SrRhPdAs₂ in #119 / DFT (r2SCAN) / DOS at EF: 0.68 per eV per atom
Gd₃Al₅O₁₂ garnet / an estimate of Ce³⁺'s light (PBEsol ΔSCF and a learned potential's force constants, scaled to measurement) / estimated Ce³⁺ 5d→4f emission energy: 2.33 eV
KTcBrCl₆ in #5 / hybrid DFT (HSE06) / computed smallest direct gap: 2.89 eV
In₂Sb₄O₈BrCl in #139 / rMS-RPBEl / hole effective mass (harmonic mean over directions): 0.730 m_0 / 50th-percentile optical transition energy: 5.842 eV
BaSn(SO4)2 in P-3 / DFT (r2SCAN) / bulk-to-shear modulus ratio: 1.41 / vl: 3.64 km s⁻¹ / transverse sound velocity: 2.20 km s⁻¹ / average speed of sound: 2.43 km s⁻¹ / characteristic Debye temperature Θ: 288 K / minimum lattice thermal conductivity: 0.71 W m⁻¹ K⁻¹
CaCo₂O₄ in #62 / hybrid DFT (HSE06) / computed smallest direct gap: 3.55 eV
Ba₄PtCu₃ in #25 / DFT (r2SCAN) / N_5d(EF) of Ba in states/(eV·Ba atom): 0.91 / N_5d(EF) of Pt in states/(eV·Pt atom): 0.17 / N_3d(EF) of Cu in states/(eV·Cu atom): 0.067
Mg₂BN₂Cl in #15 / DFT (r2SCAN) / theoretical density: 2.29 g/cm³ / energy relative to competing phases: -4 meV per atom / energy of cohesion: 4.80 eV per atom; vs experimental value: Mg2BN2Cl (orthorhombic): density 2.385 g/cm³ (powder, X-ray density)